Simulation summary

PBEsol gives Cu2Sb [#129] a lowest ω_opt(Γ) (< 0 if imaginary) of 81.44 cm⁻¹, a linear CTE α_avg (300 K) of 17.52 ppm/°C, a Gruneisen gamma at 300 K of 2.241, a constant-pressure heat capacity at 300 K of 75.42 J/(mol K) and a S_298.15 of 118.11 J/(mol K). Experiment gives it a heat capacity of 76.6 J/(mol K) (298 K) and a standard entropy of 126.4 J/(mol K) (298 K).
PET-OMAD-S (machine-learned potential) predicts that NbRu2Al [Fm-3m] (at 12 GPa) has a lowest ω_opt(Γ) (< 0 if imaginary) of 229.0 cm⁻¹, a linear CTE α_avg (300 K) of 5.361 ppm/°C, a Gruneisen gamma at 300 K of 1.693, a constant-pressure heat capacity at 300 K of 89.36 J/(mol K) and a S_298.15 of 95.08 J/(mol K).
PBEsol predicts that NbPd2 [#71] has a lowest ω_opt(Γ) (< 0 if imaginary) of 136.9 cm⁻¹, a linear CTE α_avg (300 K) of 8.694 ppm/°C, a Gruneisen gamma at 300 K of 2.199, a constant-pressure heat capacity at 300 K of 73.71 J/(mol K) and a S_298.15 of 101.73 J/(mol K).
PBEsol gives half-Heusler TiNiSi a lowest ω_opt(Γ) (< 0 if imaginary) of 304.1 cm⁻¹, a linear CTE α_avg (300 K) of 7.121 ppm/°C, a Gruneisen gamma at 300 K of 1.428, a constant-pressure heat capacity at 300 K of 65.16 J/(mol K) and a S_298.15 of 63.96 J/(mol K).
PET-OMAD-S (machine-learned potential) gives rutile GeO2 [P42/mnm] (at 12 GPa) a lowest ω_opt(Γ) (< 0 if imaginary) of 90.26 cm⁻¹, a linear CTE α_avg (300 K) of 3.882 ppm/°C, a CTE perpendicular to c at 300 K of 5.164 ppm/°C, a linear expansion coefficient α_∥c at 300 K of 1.317 ppm/°C, a Gruneisen gamma at 300 K of 1.052 and a constant-pressure heat capacity at 300 K of 50.40 J/(mol K). Experimentally, GeO2 (crII, P42/mnm) at ambient pressure has a heat capacity of 50.166 J/(mol K) (298.15 K). Experimentally, GeO2 (rutile, P42/mnm) at ambient pressure has a Grüneisen parameter of 1.166 (293 K, thermal, from Hill average bulk modulus, ultrasonic pulse). Experimentally, GeO2 (tetragonal, P42/mnm) at ambient pressure has a linear thermal expansion coefficient of 4.51 10⁻⁶/K (300 K, directional average), a linear thermal expansion coefficient of 7.01 10⁻⁶/K (in the basal plane, 300 K) and a linear thermal expansion coefficient of 1.61 10⁻⁶/K (along c, 300 K).
PET-OMAD-S (machine-learned potential) predicts that Co2ZrSi2 [#139] has a lowest ω_opt(Γ) (< 0 if imaginary) of 171.1 cm⁻¹, a linear CTE α_avg (300 K) of 8.536 ppm/°C, a Gruneisen gamma at 300 K of 1.738, a constant-pressure heat capacity at 300 K of 107.45 J/(mol K) and a S_298.15 of 113.65 J/(mol K).
PBEsol gives epsilon-ZrH2 [I4/mmm] (at 10 GPa) a lowest ω_opt(Γ) (< 0 if imaginary) of 1172 cm⁻¹, a linear CTE α_avg (300 K) of 4.011 ppm/°C, a Gruneisen gamma at 300 K of 1.133, a constant-pressure heat capacity at 300 K of 27.993 J/(mol K) and a S_298.15 of 31.86 J/(mol K). Experimentally, ZrH2 (I4/mmm) at ambient pressure has a linear thermal expansion coefficient of 9.3 10⁻⁶/K (polycrystal, 297 to 573 K, X-ray diffraction), a heat capacity of 31 J/(mol K) (single crystal, 298 K) and a standard entropy of 35 J/(mol K) (single crystal, 298 K).
PBEsol predicts that A15 V3Sb [#223] has a lowest ω_opt(Γ) (< 0 if imaginary) of 110.5 cm⁻¹, a linear CTE α_avg (300 K) of 8.050 ppm/°C, a Gruneisen gamma at 300 K of 1.737, a constant-pressure heat capacity at 300 K of 93.76 J/(mol K) and a S_298.15 of 106.88 J/(mol K).